Within r²SCAN, GaAuSc2 (Fm-3m, cubic) is found to have a shear modulus of elasticity of 41 GPa and a tensile modulus of 108 GPa. Within r2SCAN+rVV10, Ta5Sb2As (I4/mcm, tetragonal) is found to have a calculated density of 14.20 g/cc, a ΔE vs. competing phases of 226 meV per atom, a cohesive energy (E_coh) of 6.39 eV/atom and a density of states at the Fermi energy of 0.63 per eV per atom. Within r²SCAN, NaRbTeO4 (P6_3, hexagonal) is found to have an energy above the hull (EAH) of 74 meV per atom, a cohesive energy (E_coh) of 3.67 eV/atom, a calculated density of 3.36 g/cc and an E_form (SOC) of -1.456 eV/atom. Sr2Sb2O5 (Pnma) (at 600 K) was studied in r²SCAN, where its v_median of heat carriers along the axis of largest κ equals 1.9 km s⁻¹ and its median τ of heat-carrying phonons along the κ_max direction equals 7.0 ps. Within SevenNet-0 (machine-learned potential), Zn3YP3 (P6_3/mmc, hexagonal) is found to have an atomic volume of 19.7 Å³ per atom. Within r2SCAN+D4, alpha-strontium metatantalate is found to have an atomic volume of 13.1 Å³ per atom. In the lab, it shows a volume of 13.12 Å³/atom (diffraction). Within r2SCAN+rVV10, TlPb2NpBr8 (P2/m) is found to have a Np-projected spin moment magnitude from a calculation with spin-orbit coupling of 3.62 μB and a spin contribution to the total magnetic moment with SOC of 3.88 μB per formula unit. Within r2SCAN+rVV10, C7H10Al3FNO12P3 (P-1, triclinic) is found to have an elastic constant C11 of 74.8 GPa, an elastic constant C12 of 35.9 GPa, an elastic constant C13 of 38.3 GPa, an elastic constant C22 of 116 GPa, an elastic constant C23 of 36.8 GPa and an elastic constant C33 of 85.0 GPa. Within r²SCAN, AuRb2BrF8 (Immm, orthorhombic) is found to have a F 2p electron count per atom (filled states) of 5.5 and a F 2p-band center vs. VBM (occupied states) of -3.01 eV. Nb3Ti3Ge2Si (P-62m, hexagonal) was studied in GGA-PBEsol, where its atomic volume equals 15.9 Å³ per atom. Bi5RhMg2 (Cmcm, orthorhombic) was studied in r2SCAN+rVV10, where its color coordinate L* equals 82, its CIE 1976 a* coordinate equals 2, its CIE 1976 b* coordinate equals 0.00 and its C* value in CIELAB color space equals 2. Within r²SCAN, BiCu3Se4 (I-42m) is found to have a bulk resistivity at room temperature of 67.0 μΩ·cm. Within r2SCAN+rVV10, ZnBi2Cs2Se5 (Pnma, orthorhombic) is found to have an atomic volume of 32.6 Å³ per atom. When it is measured, the volume is 32.58 Å³/atom (153 K, diffraction). Within HSE06 + SOC, electrons as charge carriers in dithallium tritelluride (C2/c, monoclinic) is found to have a thermopower at 900 K for a doping level of 1e+18 cm⁻³ of -358 uV/K, a thermopower at 900 K for a doping level of 1e+19 cm⁻³ of -391 uV/K, a thermopower at 900 K for a doping level of 1e+20 cm⁻³ of -224 uV/K and a thermopower at 900 K for a doping level of 1e+21 cm⁻³ of -76 uV/K. antifluorite magnesium silicide (110) with a tetragonal silver indium sulfide (101) overlayer was studied in r2SCAN+rVV10 with HSE06 band edges, where its valence band lineup (AgInS2 measured from Mg2Si) equals -1.33 eV and its conduction band lineup (AgInS2 measured from Mg2Si) equals -0.41 eV. Within r²SCAN, Y2La2Ca (P4/mbm, tetragonal) is found to have a calculated bandgap energy of 0.00 eV.